DFT results

## C₂H₁₂Cl₆N₆Sn (C2/c)
r²SCAN+rVV10 results
energy above hull: 23 meV/atom
cohesive energy: 3.74 eV/atom
density: 2.08 g/cm³
formation energy with spin-orbit coupling: -0.645 eV/atom

## (001)-oriented intermetallic NbPtAu surface (Cmcm), 11.6 Å film
PBEsol results
density of states within about 0.2 eV of the Fermi level: 0.875 states/eV per atom

## Ge₂SeTe (R3m)
r²SCAN+rVV10 results
gap slope with pressure: -87.8 meV/GPa
theoretical gap slope with log volume: 2.31 eV
theoretical least direct gap slope with log volume: 1.70 eV
hydrostatic bulk modulus: 26.3 GPa
experiment: Ge2SeTe (alloy, R3m): bulk modulus = 43 GPa (synchrotron powder XRD in a diamond anvil cell)

## H₂IS₂Y (P2₁/m)
r²SCAN + spin-orbit coupling results
valence spin splitting: 0.00 meV
valence spin splitting coefficient α: 0.00 eV Å
conduction spin splitting: 0.00 meV
conduction spin splitting coefficient α: 0.00 eV Å